Calculated properties

Te2Se (R3m), XPS Se 3d signal, reference: 2H-NbSe2, in space group 194 | r2SCAN meta-GGA | binding energy with respect to the top of the valence band 53.08 eV | core-level shift -0.02 eV | initial-state shift 0.28 eV | core-level shift due to final-state effects -0.30 eV
α-GeSe, (001) in-plane biaxial strain of -0.5% | HSE06 hybrid DFT | computed smallest direct gap 1.416 eV; vs expt.: unstrained GeSe (Pnma): smallest direct gap = 1.15 eV (single crystal, room-temperature absorption)
Cu2ZnTi2Ta2O12 (P1) | r2SCAN+U | magnetization M 0.00 μ_B/atom
Rb2PmHoS4 (P2/m) | r2SCAN+rVV10 | m*_DOS (electrons) 1.1 m_0 | conduction band effective density of states Nc at 300 K 3e+19 per cm³ | gap to the next-higher conduction band 0.01 eV | mh 0.89 m_0 | DOS effective mass m*_DOS (holes) 1.7 m_0 | NV (300 K) 5.6e+19 per cm³